{"compound": "La4AuTe2Se", "space_group": "P2/m", "method": "r²SCAN+rVV10", "remark": "metallic, and in good metals electrons carry most of the heat", "B/G ratio": 2.31, "longitudinal acoustic velocity [km/s]": 3.69, "shear-wave speed cs [km/s]": 1.93, "average sound speed v_avg [km/s]": 2.16, "Debye temperature [K]": 204, "minimum lattice thermal conductivity κ_min [W m-1 K-1]": 0.42}
{"compound": "Pb4N2HBr", "space_group": "#166", "method": "HSE06 hybrid DFT", "remark": "doubtful: it includes the strain energy of another functional's geometry", "heat of formation [eV per atom]": 0.36}
{"compound": "Ta0.76Co0.13W0.11 glass", "method": "r2SCAN meta-GGA", "remark": "a learned potential made the glass", "material density [g cm⁻³]": 15.910, "average CN": 12.667, "average bond length [Å]": 2.926, "per-atom formation energy [eV per atom]": 0.136}
{"compound": "RbLi2MnCl6", "space_group": "#1", "method": "r²SCAN+U+rVV10", "dNN(Mn–Cl) [Å]": 2.29, "dNN(Li–Cl) [Å]": 2.36, "dNN(Rb–Cl) [Å]": 3.12}
{"compound": "MnCo4Pt", "space_group": "#10", "system": "uniaxial [100] strain of +3%", "method": "r2SCAN meta-GGA", "DOS near EF (about ±0.2 eV) [states/eV per atom]": 0.671, "spin polarisation of the electronic states near the Fermi level [%]": -53.38, "maximum local spin moment [μB]": 3.567}
{"compound": "TaNb3Mn8", "space_group": "#1", "method": "r2SCAN meta-GGA", "stiffness coefficient c11 [GPa]": 218, "stiffness coefficient c12 [GPa]": 6.6, "stiffness coefficient c13 [GPa]": 49.4, "stiffness coefficient c22 [GPa]": 212, "stiffness coefficient c23 [GPa]": 40.5, "stiffness coefficient c33 [GPa]": 254}
{"compound": "CdTeI", "space_group": "C2/m", "method": "an estimate of the branch point (r²SCAN+rVV10)", "charge neutrality level (CNL) measured from the top of the valence band [eV]": 0.69}
{"compound": "Y4Co2Sn5", "space_group": "#12", "method": "r2SCAN meta-GGA", "shortest Y–neighbor distance in the first coordination shell [Å]": 3.044, "first-shell Y bond distance (max.) [Å]": 3.933}
{"compound": "Zn2SSe", "space_group": "#8", "system": "uniaxial [100] strain of -0.5%", "method": "DFT-LDA", "direction-averaged hole mass mh (harmonic mean) [m₀]": 0.336}
{"compound": "Rb3Np2VS6", "space_group": "C2/m", "method": "r²SCAN+rVV10", "heat of formation [eV per atom]": -1.71}
{"compound": "Cs2BiSb2", "space_group": "#69", "method": "r²SCAN+rVV10", "V/N [Å3/atom]": 47.5}
{"compound": "NdRh3Si2", "space_group": "#74", "system": "(101) face, top layer 2 Si, then NdRh2", "method": "r2SCAN meta-GGA", "work function [eV]": 4.31}
{"compound": "Si4CGe3", "space_group": "#115", "method": "GFN1-xTB (tight binding)", "lowest optical-branch frequency at the BZ center (negative for an imaginary mode) [1/cm]": 75.64}
{"compound": "C14H22Cd2N6O12", "space_group": "P-1", "method": "r²SCAN+rVV10 shifted to the HSE06 gap", "long-wavelength refractive index": 1.66, "electronic dielectric constant": 2.76, "589 nm refractive index": 1.68, "Δn (long-wavelength limit)": 0.147, "birefringence (λ = 589 nm)": 0.158, "Vd": 42}
{"compound": "NaLiTeS3", "space_group": "#11", "method": "r2SCAN meta-GGA", "average partial charge on sodium by Bader partitioning [e]": 0.86, "average partial charge on lithium by Bader partitioning [e]": 0.88, "average partial charge on tellurium by Bader partitioning [e]": 1.28, "average partial charge on sulfur by Bader partitioning [e]": -1.01}
{"compound": "Na2ZnSe2", "space_group": "#72", "measured": "band gap 2.9 eV (powder, diffuse reflectance)", "method": "HSE06 hybrid DFT", "theoretical energy band gap [eV]": 2.94}